Laboratory data

In the laboratory, HgIn2S4 (spinel, Fd-3m, 56 atoms per cell) shows a volume of the conventional unit cell of 1260 Å³.

In the laboratory, ZnPtF6 (LiSbF6 type, R-3, hexagonal axes, Z = 3, powder) shows a volume of the conventional unit cell of 297 Å³.

According to lab measurements, Lu4CdPt (F-43m, 96 atoms per cell, Guinier powder X-ray diffraction) has a volume of the conventional unit cell of 2370 Å³.

In the laboratory, CeFe4Sb12 (Im-3, Z = 2, X-ray diffraction) shows a volume of the conventional unit cell of 762 Å³.

According to lab measurements, MnAlFe2 (Fm-3m, Z = 4, experiment) has a volume of the conventional unit cell of 197 Å³.

According to lab measurements, C6H6N5Cl (P21, 36 atoms per cell, 298 K, diffraction) has a volume of the conventional unit cell of 400 Å³.

According to lab measurements, SiO2 (Amm2, Z = 56, 298 K, diffraction) has a volume of the conventional unit cell of 3540 Å³.

According to lab measurements, GaP (cubic, F-43m, 8 atoms per cell, 300 K) has a volume of the conventional unit cell of 162 Å³.

In the laboratory, Tl2Ba2CuO6 (I4/mmm, 22 atoms per cell) shows a volume of the conventional unit cell of 347 Å³.

According to lab measurements, CdPd(CN)6 (cubic Prussian blue analog, Fm-3m, 56 atoms per cell) has a volume of the conventional unit cell of 1300 Å³.

According to lab measurements, H20PtC3N2Cl2O5 (P-1, 66 atoms per cell, 150 K, diffraction) has a volume of the conventional unit cell of 615 Å³.

According to lab measurements, C6H11SeSi (P-1, 38 atoms per cell, 200 K, diffraction) has a volume of the conventional unit cell of 426 Å³.

In the laboratory, MnSbPt (F-43m, 12 atoms per cell, diffraction) shows a volume of the conventional unit cell of 238 Å³.

According to lab measurements, GdOF (R-3m, hexagonal axes, 18 atoms per cell, powder X-ray diffraction) has a volume of the conventional unit cell of 250 Å³.

In the laboratory, KEuS2 (NaFeO2 type, R-3m, hexagonal axes, 12 atoms per cell) shows a volume of the conventional unit cell of 317 Å³.

According to lab measurements, ZnH14C4S2N2O6 (C2/c, 116 atoms per cell, 296 K, diffraction) has a volume of the conventional unit cell of 1150 Å³.

According to lab measurements, MnRhBi3 (orthorhombic layered, Cmmm, 20 atoms per cell, 293 K, powder X-ray diffraction) has a volume of the conventional unit cell of 500 Å³.

According to lab measurements, NiP3 (Im-3, 32 atoms per cell) has a volume of the conventional unit cell of 478 Å³.

According to lab measurements, Sr2H3NO6 (P-62m, Z = 1, 293 K, diffraction) has a volume of the conventional unit cell of 134 Å³.

In the laboratory, CeNi4Mn (cubic MgCu4Sn-type, F-43m, Z = 4, 300 K, X-ray powder diffraction) shows a volume of the conventional unit cell of 341 Å³.

According to lab measurements, Ba(AgS)2 (P-3m1, Z = 1, X-ray diffraction) has a volume of the conventional unit cell of 120 Å³.

According to lab measurements, C7H5IO2 (P21, Z = 2, 153 K, diffraction) has a volume of the conventional unit cell of 360 Å³.

According to lab measurements, ZrHg3Se2Cl6 (P21/c, 24 atoms per cell, diffraction) has a volume of the conventional unit cell of 652 Å³.

According to lab measurements, CaSO4 (Cmcm, Z = 4, diffraction) has a volume of the conventional unit cell of 306 Å³.

In the laboratory, Nd2O3 (Ia-3, Z = 16, diffraction) shows a volume of the conventional unit cell of 1360 Å³.

In the laboratory, CuCl2 (C2/m, 6 atoms per cell, diffraction) shows a volume of the conventional unit cell of 130 Å³.

According to lab measurements, BPO4 (tetragonal, I-4, Z = 2) has a volume of the conventional unit cell of 125 Å³.

In the laboratory, NdS (Fm-3m, Z = 4, powder X-ray diffraction) shows a volume of the conventional unit cell of 185 Å³.

In the laboratory, Cr2Te3 (trigonal, P-31c, Z = 4, 300 K, powder XRD) shows a volume of the conventional unit cell of 485 Å³.

According to lab measurements, CsCaH3 (cubic perovskite, Pm-3m, Z = 1, 298 K, XRD) has a volume of the conventional unit cell of 98 Å³.

In the laboratory, Na2BaMg(PO4)2 (P-3m1, Z = 1, X-ray diffraction) shows a volume of the conventional unit cell of 170 Å³.

According to lab measurements, Zr3Sb (Cr3Si type, Pm-3n, 8 atoms per cell) has a volume of the conventional unit cell of 179 Å³.